1. β-Ga$_{2}$O$_{3}$, V$_{\mathrm{Ga}}$-V$_{\mathrm{O}}$ complex: HSE06 hybrid DFT (remark: v_Ga–v_O can rearrange into a lower defect) metastable trap level E$_{t}$ − E$_{v}$ (+1/0) 0.93 eV, metastable trap depth E$_{c}$ − E$_{t}$ (+1/0) 3.25 eV
2. ScHfRuCu in P4mm: r2SCAN meta-GGA formation energy -0.49 eV per atom
3. RbMg$_{4}$P$_{3}$ in R-3m: phonons at Γ and the response to a field (r2SCAN+rVV10) static relative permittivity supplied to AMSET 11.3, effective polar phonon energy 31 meV
4. TiV2W in Immm: r2SCAN meta-GGA largest Ti–ligand distance in the first coordination shell 3.098 angstrom
5. AgMgO$_{2}$(110) in Cmmm, O-terminated, with AgMg beneath: r2SCAN meta-GGA E$_{vac}$ − E$_{F}$ 4.98 eV
6. Ru(TeO3)2 in P21/c: r2SCAN meta-GGA splitting between the top valence band and the next same-spin band 0.00 eV
7. monoclinic MgV$_{2}$O$_{6}$ (001) with a hexagonal MoSe$_{2}$ (0001) overlayer: r2SCAN+rVV10 ideal work of separation 0.265 J/m^2, shortest distance across the interface 3.06 angstrom, interface dipole potential -0.0438 eV
8. Sr3PtO6 in R-3: r2SCAN meta-GGA calculated band gap E$_{g}$ of the nonmetallic spin channel 3.48 eV
9. tetragonal AgI in P4/nmm: r2SCAN+rVV10 cell volume per atom 31.1 Å^3/atom [measured: AgI (P6mm): volume = 34.45 Å³/atom (diffraction)]
10. Ti3Rh2Ga3 in P-62m: r2SCAN meta-GGA electric field gradient V$_{zz}$ at Ti 3.72 ×10²¹ V/m², Ti quadrupolar asymmetry parameter η$_{Q}$ 0.50, abs(C$_{Q}$) for Ti 22.2 MHz, highest pure quadrupole resonance frequency of titanium 4.64 MHz, electric field gradient V$_{zz}$ at Rh 7.76 ×10²¹ V/m², Rh quadrupolar asymmetry parameter η$_{Q}$ 0.00
11. NH$_{4}$LiPO$_{3}$F in P2$_{1}$/c, CB electrons: r2SCAN + spin-orbit coupling thermopower S with 1e+18 carriers/cm³ at 900 K -555 μV K⁻¹, thermopower S with 1e+19 carriers/cm³ at 900 K -358 μV K⁻¹, thermopower S with 1e+20 carriers/cm³ at 900 K -172 μV K⁻¹
12. Ba$_{2}$NdMoO$_{6}$ in P-1: r2SCAN+U shifted to the HSE06 gap long-wavelength refractive index 2.20, optical permittivity ε$_{opt}$ 4.82, real refractive index (589 nm) 2.28, optical birefringence (λ → ∞) 0.055, birefringence Δn at 589 nm 0.068, absorption threshold for vertical transitions at α = 1 μm⁻¹ 3.08 eV
13. cubic RbCaF$_{3}$: RPBE modulus of elasticity in shear (isotropic) 23.5 GPa, orientation-averaged Young's modulus 58.8 GPa, isotropic transverse contraction ratio 0.253, elastic constant C$_{11}$ 80.3 GPa, elastic constant C$_{12}$ 19.5 GPa, elastic constant C$_{13}$ 19.5 GPa [measured: shear modulus = 27.28 GPa (perovskite, 298 K, Hill average of measured single-crystal constants, ultrasonic pulse), Poisson's ratio = 0.27 (cubic perovskite, 298 K, Hill average of measured single-crystal elastic constants, ultrasonic pulse)]
14. BaZnB$_{2}$O$_{5}$ in C2: r2SCAN meta-GGA (remark: signs depend on the cell's orientation) nonlinear optical coefficient d$_{14}$ -1.55 pm/V, nonlinear optical coefficient d$_{16}$ 1.50 pm/V, nonlinear optical coefficient d$_{22}$ -1.35 pm/V, nonlinear optical coefficient d$_{23}$ 0.52 pm/V
15. NbZr2C2 in Immm: SevenNet-0 (machine-learned potential) G$_{H}$ 65.44 GPa, isotropic Young's modulus in the Voigt–Reuss–Hill (VRH) scheme 176.4 GPa, Hill-averaged Poisson ratio 0.348, v$_{L}$ (polycrystal) 6.483 km/s, transverse wave speed c$_{T}$ in a polycrystalline solid 3.133 km/s, elastic Debye temperature θ$_{D}$ 425.9 K
16. Sc$_{2}$GeS$_{4}$ in C2/m: HSE06 hybrid DFT D$_{calc}$ 3.180 g/cm³, ⟨d$_{NN}$⟩ 2.558 angstrom, a 14.02 angstrom, lattice parameter b 3.727 angstrom, c-axis lattice parameter 6.444 angstrom, angle between the a and c axes of the conventional cell 115.6 degrees
17. C$_{10}$H$_{10}$Br$_{4}$ in P2$_{1}$/c: r2SCAN+rVV10 m$_{h}$* along b 0.97 mₑ, effective mass of holes in the a direction 4.5 mₑ
18. rutile GeO$_{2}$ in P4$_{2}$/mnm, +0.8% uniaxial strain along [110]: PBEsol+D3(BJ) calculated band gap E$_{g}$ 1.40 eV [measured: unstrained GeO2 (rutile, P42/mnm): band gap = 4.68 eV (10 K, optical absorption)]
19. R-3m Ba3Nb2O8(01-12) on P2/c InTaO4(11-1): r2SCAN+rVV10 with HSE06 band edges E$_{v}$(Ba$_{3}$Nb$_{2}$O$_{8}$) - E$_{v}$(InTaO$_{4}$) 0.06 eV, E$_{c}$(Ba$_{3}$Nb$_{2}$O$_{8}$) - E$_{c}$(InTaO$_{4}$) 0.89 eV
20. LiSmGe in P-62m, CB electrons: HSE06 hybrid DFT thermopower S with 1e+19 carriers/cm³ at room temperature -70 μV K⁻¹, thermopower S with 1e+20 carriers/cm³ at room temperature -41 μV K⁻¹, thermopower S with 1e+21 carriers/cm³ at room temperature -8 μV K⁻¹
21. YRuSi$_{3}$ in I4mm: r2SCAN meta-GGA nearest-neighbour Ru–Si distance 2.31 angstrom, nearest-neighbour Y–Si distance 3.02 angstrom
22. Rb$_{2}$Na$_{4}$P$_{6}$O$_{18}$·6H$_{2}$O in P-1: r2SCAN meta-GGA E above hull 34 meV atom⁻¹, cohesive energy 4.45 eV per atom, D$_{calc}$ 2.49 g/cm³
23. TmTl in Pm-3m, (100) surface, ending in half a plane of Tm over Tl: r2SCAN meta-GGA surface energy γ 1.17 J/m^2
24. CaInAlSe4 in I-4: PET-OMat-S (machine-learned potential) lowest zone-centre optic mode frequency (negative when imaginary) 56.11 cm⁻¹